Simulation summary

Zr5N4 (I4/m)
functional: DFT (r2SCAN)
root-mean-square Fermi velocity: 3.89 10⁵ m/s
plasma frequency along a: 4.25 eV
plasma frequency along b: 4.25 eV
plasma frequency along c: 3.39 eV

HoTe(100) [Fm-3m]/ZnSnAs2(100) [I-42d] interface
functional: r2SCAN+rVV10
shortest distance across: 2.94 Å
interface dipole: -0.76 eV

Ta2S3 (P21/m), (10-1)-oriented surface
functional: the study of adsorption in HSE06+D4 (starting from r2SCAN's structures)
adsorption energy of O by HSE06+D4: 0.23 eV

Ag3F8 (P21/c)
functional: DFT (r2SCAN)
vibrational free energy (50 K): 47 meV/atom
vibrational free energy (100 K): 44 meV/atom
vibrational free energy (200 K): 29 meV/atom
vibrational free energy (298 K): 4 meV/atom
vibrational free energy (600 K): -110 meV/atom
vibrational free energy (1000 K): -319 meV/atom

Sr2Zn3 (Cmcm)
functional: DFT (r2SCAN)
resistivity times mean free path along worst axis: 22.6 ×10⁻¹⁶ Ω m²

Sr4MgZn3 (Cmmm)
functional: PET-OMAD-S (machine-learned potential)
energy relative to the P4/mmm order: -10.11 meV/atom

GdScO3 (Pnma)
functional: Boltzmann equation in r2SCAN
remark: without scattering by spins
ratio of the best direction's lattice thermal conductivity to the worst's at 300 K by the Boltzmann equation in r2SCAN: 1.18
lattice thermal conductivity in its worst direction at 300 K by the Boltzmann equation in r2SCAN: 3.59 W/(m K)
mean lattice thermal conductivity at 300 K by the Boltzmann equation in r2SCAN: 3.95 W/(m K)
mean lattice thermal conductivity in r2SCAN at 300 K in grains of 20 nm: 1.89 W/(m K)
experiment: thermal conductivity = 3.5 W/(m K) (350 K, 3-omega)

Sr2Au (Pnnm)
functional: DFT (r2SCAN)
states at the Fermi level per eV per atom of its element (Sr 4d): 0.53
states at the Fermi level per eV per atom of its element (Au 5d): 0.018

Ag2InBS4 (I-4), V_Ag, Wyckoff position 2c at (0, 0.5, 0.25), growth conditions giving the defect its lowest formation energy
functional: r2SCAN with HSE06 band edges
formation energy with Fermi level in mid gap: 0.09 eV

LaNi2In (P63/mmc), (10-10)-oriented surface, 11.5-Å-thick slab
functional: DFT (PBEsol)
surface energy: 1.51 J/m²

La4GeSe3 (I4/mmm)
functional: DFT (r2SCAN)
shear modulus: 39 GPa
Young's modulus: 99 GPa

Zr2Au2In (P4/mbm), (100) surface, ending in half a plane of In over Au
functional: DFT (r2SCAN)
work function: 4.54 eV

La2TiVS6 (P21/c)
functional: DFT (r2SCAN)
elastic constant (C46): 0.4 GPa

Sn2MoO6 (P42/mnm), (211)-oriented surface
functional: DFT (r2SCAN)
surface energy: 0.83 J/m²

NpAu2Si2 (I4/mmm), neutral Si-on-Au antisite, 25-atom cell
functional: PBEsol+D3(BJ)-ATM
density of states within about 0.4 eV of the Fermi level: 1.481 states/eV per atom
spin polarisation near the Fermi level: 77.21 %
net spin moment of the cell: 20.92 μB
largest spin moment on one atom: 3.665 μB

YGaAl6N8 (P-42m), neutral Al vacancy (site 2 of 3), 32-atom cell
functional: OFR2
net spin moment of the cell: 3 μB
largest spin moment on one atom: 0.465 μB

Cr3Ni (Cmmm)
functional: DFT (r2SCAN)
nearest neighbours (Cr–Ni): 2.47 Å
nearest neighbours (Cr–Cr): 2.52 Å

ordered In2.5Ga0.5Bi (Pbam)
functional: r2SCAN+rVV10
calculated band gap: 0.00 eV

36H-SiC (P3m1)
functional: PBEsol+D3(BJ)
formation energy: -0.31 eV per atom
experiment: SiC (3C, F-43m): formation enthalpy = -62.7 kJ/mol, or -0.325 eV/atom (298 K)

La3InO6 (Cmc21), P_O (site 4 of 4), 1 out of 24
functional: hybrid DFT (HSE06)
calculated widest gap near the Fermi level: 1.709 eV
calculated gap between filled and empty levels: 1.709 eV
net spin moment of the cell: 1 μB
largest spin moment on one atom: 0.506 μB

SrCeO2I (Cmcm)
functional: r2SCAN+U
other spins edge below the valence band top: 2.88 eV
other spins edge above the conduction band bottom: 0.03 eV

Ga2AlN3 (Imm2)
functional: r2SCAN shifted to the HSE06 gap
refractive index at 589 nm (along a): 2.20
refractive index at 589 nm (along b): 2.21
refractive index at 589 nm (along c): 2.21

YCuOS (Pmmn)
functional: DFT (r2SCAN)
gap slope with pressure: 36.2 meV/GPa
calculated gap slope with log volume: -3.76 eV
calculated least direct gap slope with log volume: -3.76 eV
hydrostatic bulk modulus: 104 GPa

AgBiCuO4 (Imma)
functional: DFT (r2SCAN)
sizes of spin moments (with spin-orbit coupling, Cu): 0.63 μB
net spin moment (with spin-orbit coupling): 0.99 μB per formula unit